{"formula": "LaSc2Se4", "sg": "Cmcm", "xc": "r²SCAN", "volume [Å³ per atom]": 24.3}
{"formula": "Y4SeS3", "sg": "Cmmm", "xc": "GGA-PBEsol", "volume [Å³ per atom]": 21.1}
{"formula": "N2Sr2Zn", "sg": "I4/mmm", "xc": "HSE06", "volume [Å³ per atom]": 19.0, "experiment": "volume 19.24 Å³/atom (diffraction)"}
{"formula": "Cu2MnOSe3Sn", "sg": "Cm", "xc": "GGA-PBEsol", "volume [Å³ per atom]": 19.8}